{"compound": "Fe₂CrCl₆", "space_group": "Pnnm", "method": "r2SCAN+U", "calculated density [g/cc]": 3.19, "energy relative to competing phases [meV/atom]": 34}
{"compound": "PrTeBr", "space_group": "P4/nmm", "method": "r2SCAN+rVV10", "calculated density [g/cc]": 6.45, "energy relative to competing phases [meV/atom]": 40}
{"compound": "PtAu", "space_group": "P4/mmm", "method": "PBEsol", "cell volume per atom [Å³ per atom]": 16.0}
{"compound": "ordered Ta₀.₅Nb₀.₅As₀.₂₅P₀.₇₅", "space_group": "C2", "system": "under uniaxial strain of +2% in the [100] direction", "method": "LAK", "theoretical band-gap energy [eV]": 0.00}
{"compound": "NiCuAl₂", "space_group": "P4/mmm", "method": "r2SCAN", "electrical resistivity at 300 K [micro-ohm cm]": 5.7}
{"compound": "CuGaBr4", "space_group": "I-4", "method": "HSE06", "theoretical band-gap energy [eV]": 3.43}
{"compound": "CsLiSnF₆", "space_group": "F4̄3m", "method": "r2SCAN+rVV10", "calculated density [g/cc]": 4.21, "energy relative to competing phases [meV/atom]": 103, "cohesion energy [eV per atom]": 4.19}
{"compound": "SrB2O3F2", "space_group": "P21", "method": "G0W0 from r2SCAN, before the exciton", "one-shot GW bandgap before subtracting the exciton binding energy [eV]": 10.86}
{"compound": "ordered Mg₀.₂Zn₀.₈O", "space_group": "P3m1", "system": "(0001) biaxial strain, ε = +1%", "method": "HSE06@PBE", "theoretical band-gap energy [eV]": 2.77, "expt.": "Mg0.2Zn0.8O (wurtzite, P63mc): band gap = 3.58 eV (film, 300 K, UV-Vis transmittance and reflectance)"}
{"compound": "K2In2Al3F13", "space_group": "C2/m", "method": "r2SCAN", "electronic contribution to the dielectric constant from r2SCAN": 3.16}
{"compound": "NaLiO", "space_group": "P6₃/mmc", "method": "r2SCAN", "calculated density [g/cc]": 2.46, "cohesion energy [eV per atom]": 3.44}
{"compound": "Sr2SeS", "space_group": "R-3m", "method": "r2SCAN", "me* [mₑ]": 0.41}